BN in F-43m, -2% biaxial strain in the (111) plane by non-SCC DFTB (tight binding) => calculated smallest direct gap 8.525 eV [measured: BN (hexagonal (layered), P63/mmc): smallest direct gap 6.42 eV (film, 300 K, photocurrent excitation spectroscopy)]
ordered ZnSe0.5Te0.5 in P-4m2, No. 115, biaxially strained by -3.6% in the (001) plane by r2SCAN+D4 => calculated smallest direct gap 1.452 eV [measured: unstrained ZnSe0.5Te0.5 (alloy, F-43m): band gap 2.12 eV]
GaAlSb2 in R3m by HSE06@PBE => calculated smallest direct gap 0.887 eV
rock-salt MgSe by PBE0@PBE => calculated smallest direct gap 4.246 eV [measured: MgSe (zinc blende, F-43m): band gap 4.05 eV (300 K)]
CaGaGeH in P3m1, No. 156 by DFT-PBEsol => calculated smallest direct gap 0.826 eV
AlPO4 in I-4, No. 82 by HSE06@PBE => calculated smallest direct gap 7.560 eV
B1 KF by r2SCAN+rVV10 => calculated smallest direct gap 6.919 eV [measured: band gap 11.0 eV (NaCl structure, approximate value)]
Na2Ba2H3F3 in P-4m2, No. 115, P = 3 GPa by GW (G₀W₀@PBE) => calculated smallest direct gap 5.871 eV
K3BrO in Pm-3m, on the lattice of K3AuO by DFT-PBE => calculated smallest direct gap 0.872 eV
SnS2, nanosheet, two monolayers in the same orientation, sulfur above tin by LDA (VWN) => calculated smallest direct gap 1.380 eV
ordered In0.5Al0.5P0.5As0.5 in P3m1, No. 156 by DFT-PBEsol => calculated smallest direct gap 1.150 eV
Ga3Al4PAs6 in Cm, No. 8 by AM05 => calculated smallest direct gap 1.268 eV
NaInSe2 in R-3m, No. 166 by HSE06@PBE => calculated smallest direct gap 2.062 eV
2H-SiC in P63mc, at 2 GPa by HSE06+D3(BJ) => calculated smallest direct gap 5.104 eV [measured: SiC (cubic, F-43m) at ambient pressure: smallest direct gap 6.0 eV (300 K)]
CdSnO3 in R32, No. 155, biaxially strained by -0.8% in the (11-20) plane by DFT-PBE => calculated smallest direct gap 0.695 eV [measured: unstrained CdSnO3 (Pnma): band gap 3.0 eV (powder)]
CuTeBr in Fddd, No. 70 by rev-vdW-DF2 => calculated smallest direct gap 0.910 eV [measured: CuTeBr (I41/amd): optical gap 1.4 eV (single crystal, 298 K, spectral reflectance)]
HgF2 in Fm-3m, No. 225, uniaxial ε_[111] = -2.4%, ε_⊥ = 0 by HSE06@PBE => calculated smallest direct gap 2.883 eV
ordered Mg0.5Zn0.5O in P-4m2, No. 115, +2% biaxial strain parallel to (100), zero out-of-plane strain by PBE0@PBE => calculated smallest direct gap 4.277 eV [measured: Mg0.5Zn0.5O (alloy, P63mc): band gap 4.5 eV (film)]
LuPdSb in F-43m, No. 216, lattice fixed to that of LuNiSb by DFT (LDA) => calculated smallest direct gap 1.404 eV
layered LiCoO2 in R-3m by GW (G₀W₀@PBE) => calculated smallest direct gap 2.096 eV
InGa3Al2N6 in P3m1, No. 156 by DFT-PBE => calculated smallest direct gap 1.080 eV
HfSn3O8 in P-4m2, at 4 GPa by HSE06@PBE => calculated smallest direct gap 2.850 eV
ordered Sn0.25Si0.75 in P3m1, No. 156 by DFT-HSE06 => calculated smallest direct gap 0.745 eV
zircon-type LuVO4 in I41/amd by DFT-HSE06 => calculated smallest direct gap 4.452 eV [measured: band gap 3.87 eV (luminescence excitation spectra)]